{"formula": "Sb2GaP3", "sg": "R3", "case": "at the lattice parameters of In2GaP3", "xc": "r2SCAN", "remark": "without LO-TO splitting", "highest phonon wavenumber at q = 0 (without LO–TO splitting) [1/cm]": 396}
{"formula": "NaBiMnCl6", "sg": "P-31c", "xc": "r²SCAN+U+rVV10", "antiferromagnetic ordering temperature [K]": 0.82, "mean-field ordering temperature [K]": 1.2, "θCW [K]": -1.3, "total magnon bandwidth W_mag [meV]": 0.13, "speed of the fastest magnons [km/s]": 0.12, "minimum spin-wave velocity [km/s]": 0.05}
{"formula": "NbAs", "sg": "I41md", "case": "holes", "xc": "r²SCAN with spin–orbit coupling", "remark": "The undoped crystal's own electrons and holes change the coefficient by 10 μV/K or more up to 10²⁰ per cm³ at 300 K, up to 10²⁰ at 600 K and up to 10²¹ at 900 K, and the second set's often at heavier doping and lower temperature too. Those values, of which some even have their sign reversed, hang on the overlap, and on giving electrons and holes the same relaxation time. r2SCAN can close a real gap. HSE06 gives these bands no gap", "Seebeck coefficient α for a doping density of 1e+18/cm³ at 900 K [μV/K]": -9, "Seebeck coefficient α for a doping density of 1e+19/cm³ at 900 K [μV/K]": -8, "Seebeck coefficient α for a doping density of 1e+20/cm³ at 900 K [μV/K]": 7, "Seebeck coefficient α for a doping density of 1e+21/cm³ at 900 K [μV/K]": 64}
{"formula": "Mg2TiRh4Ga", "sg": "P4/mmm", "xc": "r2SCAN", "C11 [GPa]": 296, "C12 [GPa]": 112, "C13 [GPa]": 119, "C33 [GPa]": 290, "C44 [GPa]": 84.6, "C66 [GPa]": 93.7}
{"formula": "Ag8In2SnPbSb4", "sg": "Cmmm", "xc": "SevenNet-l3i5 (machine-learned potential)", "heat of formation [eV atom⁻¹]": 0.10}
{"formula": "I222 Ag2BaSnS4(001) on Fd-3m C(100)", "xc": "r²SCAN+rVV10", "work of separation [J m-2]": 1.36, "d_min (film–substrate) [angstrom]": 1.81, "interface dipole [eV]": -0.588}
{"formula": "rhombohedral copper aluminum oxide (01-12)/hexagonal tungsten diselenide (0001) interface", "xc": "r²SCAN+rVV10", "work of separation [J m-2]": 0.453, "d_min (film–substrate) [angstrom]": 3.04, "interface dipole [eV]": 0.0866}
{"formula": "Sr3Mg4Ga4", "sg": "Immm", "xc": "r2SCAN", "nearest-neighbour Ga–Ga distance [angstrom]": 2.60, "Mg–Ga nearest-neighbor distance [angstrom]": 2.87, "Sr–Ga nearest-neighbor distance [angstrom]": 3.32}
{"formula": "Cmcm TiSi2(001) on Fm-3m TiC(100), fit 2", "xc": "r²SCAN+rVV10", "work of separation [J m-2]": 2.27, "d_min (film–substrate) [angstrom]": 1.87, "ΔΦ (TiSi2 relative to TiC) [eV]": -0.0511}
{"formula": "TmTaO4", "sg": "P2/c", "xc": "r2SCAN", "root mean square displacement (RMSD) of O along the crystallographic a axis at 298 K [angstrom]": 0.074, "rms displacement of O along the b axis at 298 K [angstrom]": 0.076, "r.m.s. amplitude of thermal vibration of O along the c-axis at T = 298 K [angstrom]": 0.077}
{"formula": "SrScRh2", "sg": "P4/mmm", "xc": "r2SCAN", "strontium 4d density of states at the Fermi energy per eV per strontium atom": 0.38, "scandium 3d density of states at the Fermi energy per eV per scandium atom": 0.26, "rhodium 4d density of states at the Fermi energy per eV per rhodium atom": 0.34}
{"formula": "Tl4CdI6", "sg": "P4/mnc", "xc": "r²SCAN+rVV10 and r²SCAN", "wavenumber of the most intense infrared band [1/cm]": 42, "intensity of the strongest infrared line [km/mol]": 197, "summed IR intensity ΣI_IR [km/mol]": 958, "maximum polar LO phonon wavenumber [1/cm]": 160}
{"formula": "Y2LuGaO", "sg": "P4/mmm", "case": "at 15 GPa", "xc": "r2SCAN", "remark": "without LO-TO splitting", "highest phonon wavenumber at q = 0 (without LO–TO splitting) [1/cm]": 554}
{"formula": "RbKNaAs", "sg": "P-3m1", "xc": "r²SCAN+rVV10 shifted to the HSE06 gap", "computed blueshift of the absorption onset from the bandgap [eV]": 0.23, "direct optical absorption onset E_onset at 10 μm⁻¹ [eV]": 2.03, "α_direct at λ = 589 nm [per μm]": 12, "theoretical maximum power conversion efficiency of a 0.5 μm thick solar cell from direct absorption [%]": 20.8}
{"formula": "Ba3Cu2O5", "sg": "Immm", "xc": "r²SCAN+U", "computed bandgap [eV]": 1.29}
{"formula": "Ba2Ge2Te5", "sg": "Pna21", "xc": "r²SCAN+rVV10", "computed smallest same-k valence-to-conduction gap with SOC [eV]": 1.00}
{"formula": "Y2Fe2Si2C", "sg": "C2/m", "xc": "r2SCAN", "root mean square displacement (RMSD) of Y along the crystallographic a axis at 298 K [angstrom]": 0.068, "rms displacement of Y along the b axis at 298 K [angstrom]": 0.067, "r.m.s. amplitude of thermal vibration of Y along the c-axis at T = 298 K [angstrom]": 0.066, "root mean square displacement (RMSD) of Fe along the crystallographic a axis at 298 K [angstrom]": 0.062, "rms displacement of Fe along the b axis at 298 K [angstrom]": 0.061, "r.m.s. amplitude of thermal vibration of Fe along the c-axis at T = 298 K [angstrom]": 0.069}
{"formula": "CsCdAuS2(111)", "sg": "Cmme", "case": "outermost layer a half-occupied layer of Au, subsurface Cs, from the bulk band edges", "xc": "HSE06", "conduction band minimum below the vacuum level [eV]": 1.58}
{"formula": "HfIrSn", "sg": "F-43m", "xc": "PBEsol", "remark": "without LO-TO splitting", "highest phonon wavenumber at q = 0 (without LO–TO splitting) [1/cm]": 158}
{"formula": "chalcopyrite MgGeP2", "case": "temperature: 300", "xc": "r2SCAN", "largest eigenvalue of κ_lat (r2SCAN, phonon BTE, T = 300 K) [W/m-K]": 25.80, "Tr(κL)/3 of the isotopically pure material at 300 K (BTE, r2SCAN functional) [W/m-K]": 24.96, "4-phonon to total scattering rate ratio for heat-carrying modes (phonon BTE, r2SCAN, 300 K) [%]": 6.4, "mean free path above which phonons carry half of the heat at 300 K (Boltzmann transport, r²SCAN) [nm]": 195.7, "κph,a (300 K, r2SCAN BTE) [W/m-K]": 22.54, "b-axis κl at T = 300 K obtained by solving the BTE with the r²SCAN functional [W/m-K]": 22.54}
{"formula": "nickel(001)/ilmenite-structured magnesium titanate (0001) interface", "xc": "r²SCAN+rVV10 with HSE06 band edges", "Schottky barrier to the conduction band [eV]": 1.86}
{"formula": "RbNaH2", "sg": "Amm2", "xc": "PBEsol", "direction-averaged optical dielectric constant": 3.166, "orientationally averaged refractive index in the long-wavelength limit": 1.779}
{"formula": "triclinic Ag2Mo2O7", "case": "+2% (100) biaxial strain", "experiment": "Ag2Mo2O7 (P-1): a = 6.095, b = 7.501, c = 7.681 Å (single crystal, single-crystal XRD, on the paper's own axes)", "xc": "HSE06", "a-axis lattice constant [angstrom]": 5.991, "unit cell dimension b [angstrom]": 7.888, "length of lattice vector c [angstrom]": 7.853, "ρ [g/cm³]": 5.320, "mean NN distance [angstrom]": 1.863, "shortest center-to-vertex distance in the O coordination polyhedron [angstrom]": 1.693}
{"formula": "Ba3In2SnBi6", "sg": "P-3m1", "xc": "r²SCAN+rVV10", "C11 [GPa]": 37.6, "C12 [GPa]": 24.7, "C13 [GPa]": 26.1, "C33 [GPa]": 38.3, "C44 [GPa]": 14.4, "C14 [GPa]": 3.0}
{"formula": "AgCu2GeS4", "sg": "I-42m", "xc": "r2SCAN", "worst-axis ρ0λ [×10⁻¹⁶ Ω m²]": 25.2}
{"formula": "LaSc2Ag2In2", "sg": "R-3m", "xc": "r2SCAN", "Vzz at the La nucleus [×10²¹ V/m²]": 1.65, "electric field gradient asymmetry η at the lanthanum nucleus": 0.00, "magnitude of CQ(La) [MHz]": 8.21, "highest NQR transition frequency for La [MHz]": 1.76, "Vzz at the Sc nucleus [×10²¹ V/m²]": 1.80, "electric field gradient asymmetry η at the scandium nucleus": 0.00}
{"formula": "Rb3Cd2SnF9", "sg": "P-3m1", "xc": "r2SCAN", "cell volume per atom [Å3/atom]": 18.3}
{"formula": "NdNiP", "sg": "P63/mmc", "xc": "r2SCAN", "⟨V_Bader⟩(Nd) [Å3]": 18.8, "⟨V_Bader⟩(Ni) [Å3]": 15.2, "⟨V_Bader⟩(P) [Å3]": 20.8}
{"formula": "Sc2NbCo2", "sg": "Immm", "xc": "r2SCAN", "N(EF) [per eV per atom]": 0.69}
{"formula": "ZrRhZn2", "sg": "Pmmn", "xc": "r2SCAN", "shear modulus [GPa]": 52.8, "E-modulus [GPa]": 141, "Poisson coefficient": 0.33, "ρ [g/cm³]": 8.63, "B [GPa]": 140, "elastic anisotropy index Aᵁ": 0.46}
{"formula": "SnP2S6", "sg": "R3", "xc": "HSE06, corrected for spin-orbit coupling", "heat of formation [eV atom⁻¹]": -0.33}
{"formula": "Y2Au3Al4Ge", "sg": "P-4m2", "xc": "r2SCAN", "unscreened plasma energy of the conduction electrons [eV]": 4.94, "smallest eigenvalue of the unscreened plasma frequency tensor [eV]": 3.27, "lowest plasmon frequency [eV]": 14.32, "αs (opaque sample) [%]": 39, "daylight transmittance of a 10 nm film [%]": 24, "bandwidth of hyperbolic dispersion [eV]": 0.00}